formula; symmetry; system; theory; remark; result; experiment
6R-TaS₂ (0001); R3m, No. 160; S termination above Ta, S and S; r2SCAN+rVV10; -; work function 5.2 eV; TaS2 (P63/mmc): work function 5.6 eV
Hf2 Sn1; I4/mmm, No. 139; -; PET-OMat-S (machine-learned potential); -; lowest optical phonon at the zone centre (negative if imaginary) 136.1 cm⁻¹; -
Al9 La3 Zn2; Immm, No. 71; -; DFT (r2SCAN); -; "shear modulus 53.7 GPa; Young's modulus 130 GPa; Poisson ratio 0.21; density 4.53 g/cm³; hydrostatic bulk modulus 73.9 GPa; universal anisotropy index 0.29"; -
yavapaiite-type SrGeP₂O₈; C2/m, No. 12; -0.5% [010] uniaxial strain; DFT (PBEsol); without LO-TO splitting; highest zone-center phonon 1181 cm⁻¹; -
La3Mg7Ag2; R-3m; -; DFT (r2SCAN); -; "nearest neighbours (Mg–Ag) 2.84 Å; nearest neighbours (Mg–Mg) 3.03 Å; nearest neighbours (La–Ag) 3.51 Å; nearest neighbours (La–Mg) 3.56 Å"; -
hexagonal MoSe₂(0001) deposited on tetragonal La₂Pd₂O₅(100); -; -; r2SCAN+rVV10; -; "work of separation 0.453 J/m²; shortest distance across 2.89 Å; interface dipole 0.323 eV"; -
galena (PbS); Fm-3m; -2% biaxial strain in the (111) plane; DFT (PBEsol); -; "energy relative to the unstrained cell 5.174 meV/atom; mean in-plane stress, positive in tension -1.618 GPa"; -
Al1 B2; P6/mmm, No. 191; -; DFT (r2SCAN); -; "spin polarisation of the current, negative for the minority spin 0.00 %; lowest plasma frequency of any direction 8.41 eV; highest plasma frequency of any direction 10.52 eV; resistivity times mean free path 9.2 10⁻¹⁶ Ω m²; resistivity times mean free path, along the best axis 6.7 10⁻¹⁶ Ω m²; resistivity times mean free path, along the worst axis 11.2 10⁻¹⁶ Ω m²"; -
CaNH; R3m; -; vdW-DF3-opt2; -; computed band gap 1.7 eV; -
Ca2 Cl1 F1 O1; C2/m, No. 12; -; DFT (r2SCAN); -; "field gradient Vzz (O) 1.85 ×10²¹ V/m²; field gradient's asymmetry (O) 0.79; quadrupole coupling size (O) 1.15 MHz; highest NQR line (O) 0.314 MHz; field gradient Vzz (Cl) -1.51 ×10²¹ V/m²; field gradient's asymmetry (Cl) 0.25"; -
Pt2 Rh1 Sn3 Y3; P-62m, No. 189; -; DFT (r2SCAN); -; "absorption of a small sphere in water (400 to 700 nm) 12 μm²/μm³; absorption of a small sphere in water (700 to 1350 nm) 4.5 μm²/μm³"; -
Al2 C1 O1; Pna2₁, No. 33; 600 K; DFT (r2SCAN); -; "median free path (heat carriers) 16 nm; median speed (heat carriers) 4.8 km/s; median lifetime (heat carriers) 3.1 ps"; -
amorphous 43.9Ga₂O₃-41.7SnO₂-14.4GeO₂ (mol%); -; -; r2SCAN with HSE06's shift; a learned potential made the glass; refractive index at 633 nm 1.946; -
Nb5 Ti2; I4/mmm, No. 139; -; DFT (r2SCAN); -; states at the Fermi level 1.41 per eV per atom; -
BaZrN2; P4/nmm; -; hybrid DFT (HSE06); -; computed band gap 2.1 eV; band gap 1.97 eV (polycrystal, optical absorption edge)
Bi1 Lu1 O6 Sr2; C2/m, No. 12; (010) plane strained biaxially by -0.8%; hybrid DFT (HSE06); -; "lattice constant a 10.10 Å; lattice constant b 5.949 Å; lattice constant c 5.880 Å; density 7.536 g/cm³; mean distance to the nearest neighbour 2.170 Å; shortest distance from Lu to its first shell of neighbours 2.190 Å"; -